DFT results

r2SCAN+U run on trigonal NiMn(SeO4)2 in P-3m1, No. 164, (10-11) facet, top layer half a layer of Ni, then 2 O finished: local moment on the nickel atoms nearest the surface = 1.66 μB, local moment on the manganese atoms nearest the surface = 4.20 μB
r²SCAN run on orthorhombic CaYZn4 in Immm, No. 71 finished: elastic shear modulus = 36.5 GPa, elastic modulus = 91.2 GPa, Poisson's ratio ν = 0.25, density = 5.26 g cm⁻³, bulk modulus of elasticity = 58.1 GPa, universal anisotropic index = 0.40
HSE06 run on cubic antiperovskite Ba3SnO, Ba 3d5/2 level (remark: The crystal has few states at the Fermi level, so the lifted electron may raise that level in the supercell, and the energy with it. In r2SCAN such crystals' lines lay up to 0.8 eV above those with the electron taken out) finished: binding energy with respect to EF = 776.33 eV
r²SCAN run on orthorhombic Ca3MoN3 in Cmcm, No. 63 finished: Ca a-axis RMS displacement at 298 K = 0.080 Å, root-mean-square displacement of calcium atoms along b at 298 K = 0.084 Å, u_rms,∥c(Ca, 298 K) = 0.079 Å, Mo a-axis RMS displacement at 298 K = 0.064 Å, root-mean-square displacement of molybdenum atoms along b at 298 K = 0.064 Å, u_rms,∥c(Mo, 298 K) = 0.066 Å
r2SCAN+rVV10 with HSE06 band edges run on monoclinic Cu2CdGeTe3S in Cm, No. 8, N replacing S, growth conditions giving the lowest defect formation energy finished: formation energy E_f of the defect with charge 0 for a Fermi level at the top of the valence band = 2.68 eV, formation energy E_f of the defect with charge -1 for a Fermi level at the top of the valence band = 2.71 eV
r2SCAN+rVV10 run on monoclinic Bi2InS4Cl in C2/m, No. 12 finished: per-atom electron population of the occupied Bi(6s) states = 1.9, occupied Bi 6s band center relative to the valence band maximum = -9.53 eV, per-atom electron population of the occupied Bi(6p) states = 2.1, per-atom electron population of the occupied In(5s) states = 0.9, occupied In 5s band center relative to the valence band maximum = -5.88 eV, per-atom electron population of the occupied In(5p) states = 1.6
r2SCAN with HSE06 band edges run on rhombohedral KErO2 in R-3m, No. 166, C replacing O, growth conditions giving the lowest defect formation energy (remark: further charges may be stable) finished: formation energy E_f of the defect with charge +4 for a Fermi level at the top of the valence band = -3.99 eV, formation energy E_f of the defect with charge +1 for a Fermi level at the top of the valence band = 2.41 eV, formation energy E_f of the defect with charge 0 for a Fermi level at the top of the valence band = 4.51 eV, formation energy E_f of the defect with charge -1 for a Fermi level at the top of the valence band = 8.03 eV, formation energy E_f of the defect with charge -2 for a Fermi level at the top of the valence band = 12.35 eV
r2SCAN+U run on monoclinic Li5V(PO4)2F2 in P21/c, No. 14 finished: computed bandgap energy = 1.96 eV
r2SCAN+rVV10 run on amorphous tin zinc tungsten oxide (Sn0.52Zn0.35W0.13O1.78) (remark: a learned potential made the glass) finished: ⟨Z*⟩ of O = -2.09 e, ⟨Z*⟩ of Sn = 4.18 e, ⟨Z*⟩ of W = 5.77 e, ⟨Z*⟩ of Zn = 2.30 e
r2SCAN+rVV10 run on monoclinic ZnInBrCl2 in P21/m, No. 11 finished: minimum zinc–chlorine bond distance d_min = 2.21 Å, minimum zinc–bromine bond distance d_min = 2.37 Å, minimum indium–bromine bond distance d_min = 3.04 Å
r²SCAN run on monoclinic La3Mg7In4 in C2/m, No. 12 finished: minimum magnesium–indium bond distance d_min = 2.86 Å, minimum lanthanum–magnesium bond distance d_min = 3.43 Å, minimum lanthanum–indium bond distance d_min = 3.45 Å
r²SCAN run on rhombohedral Ga4Al3P3Sb4 in R3m, No. 160, (0001)-plane biaxial strain: -1.6% finished: average volume per atom = 24.6 A^3/atom
r²SCAN run on orthorhombic TlBi3O4I2 in Amm2, No. 38 finished: electric field gradient (EFG) Vzz at thallium nuclei = -5.95 ×10²¹ V/m², Tl quadrupolar asymmetry parameter ηQ = 0.69, electric field gradient (EFG) Vzz at oxygen nuclei = -6.16 ×10²¹ V/m², O quadrupolar asymmetry parameter ηQ = 0.25, O quadrupolar coupling constant CQ (absolute value) = 3.81 MHz, frequency of the uppermost O NQR line = 1.13 MHz
r²SCAN run on monoclinic WRh4Ir2Pt2 in C2/m, No. 12 finished: computed E_gap with SO coupling = 0.00 eV
PBEsol run on orthorhombic YGa2 in Cmcm, No. 63, using the ScGa2 cell parameters (remark: without LO-TO splitting) finished: highest Γ-point phonon frequency = 273 cm^-1
LDA run on Sn3PtS8 in R-3m, sheet, 1 layer finished: computed bandgap energy = 1.66 eV
r²SCAN run on triclinic SrWN3 in P1, No. 1, temperature: 600 K finished: wavenumber below which vibrational modes carry 50% of the heat current = 64 cm^-1, wavenumber below which vibrational modes carry 90% of the heat current = 155 cm^-1
r²SCAN run on Ba6Gd2Te3O18 in I4/mmm finished: density = 6.64 g cm⁻³, energy relative to competing phases = 14 meV atom⁻¹, cohesive energy (E_coh) = 5.30 eV/atom
r2SCAN+rVV10 run on rhombohedral CrSiS3 in R-3, No. 148 finished: largest magnetic moment from the spin density integrated over an atomic sphere = 2.76 μB
PBEsol run on rhombohedral NaAg2InCl6 in R3, No. 146, (0001)-plane biaxial strain: -3% finished: lowest optical phonon frequency at Γ (imaginary shown as negative) = 41.54 cm^-1, ε∞ (isotropic average) = 3.897, isotropically averaged refractive index n(λ → ∞) = 1.974
r2SCAN+rVV10 run on triclinic C6H6Cl2HgN2O in P-1, No. 2 finished: average volume per atom = 11.9 A^3/atom [experiment: volume = 12.35 Å³/atom (173 K, diffraction)]
r2SCAN+U run on inverse spinel nickel ferrite in Imma, No. 74 finished: Λ50 (r2SCAN+U phonon BTE, 300 K) = 175.5 nm, four-phonon contribution to the total scattering rate of heat-carrying phonons at 300 K (BTE, r2SCAN+U) = 4.0 %
r²SCAN run on tetragonal Zr2Pd2GaBi in I-42d, No. 122 finished: average Bader volume per Zr atom = 15.6 Å³, average Bader volume per Pd atom = 23.2 Å³, average Bader volume per Ga atom = 19.9 Å³, average Bader volume per Bi atom = 28.7 Å³
r2SCAN+SOC run on monoclinic C16H6O8Pb2 in C2/m, No. 12, n-type carriers finished: thermoelectric power at 300 K and a carrier density of 1e+18 cm⁻³ = -554 uV/K, thermoelectric power at 300 K and a carrier density of 1e+19 cm⁻³ = -356 uV/K, thermoelectric power at 300 K and a carrier density of 1e+20 cm⁻³ = -163 uV/K, thermoelectric power at 300 K and a carrier density of 1e+21 cm⁻³ = -51 uV/K